* defect chalcopyrite ZnGa2Te4 in I-4, interstitial H: DD-RSH-CAM transition level above valence band (+1/-1) 1.18 eV, transition level below conduction band (+1/-1) 0.79 eV
* rhombohedral NiMnF6 in R-3, (01-12) surface plane, top layer F, then 2 F: r²SCAN+U computed gap at face 2.71 eV
* alpha-AgGaO2, +6.75% shear strain between [1-100] and [11-20]: M06 computed band gap 2.71 eV [observed: unstrained AgGaO2 (3-layer polytype, R-3m): band gap = 2.5 eV (powder, diffuse reflectance)]
* rhombohedral Mg2FeNbO6 in R3: r²SCAN+U electron mass (in the ab plane) 15 m_e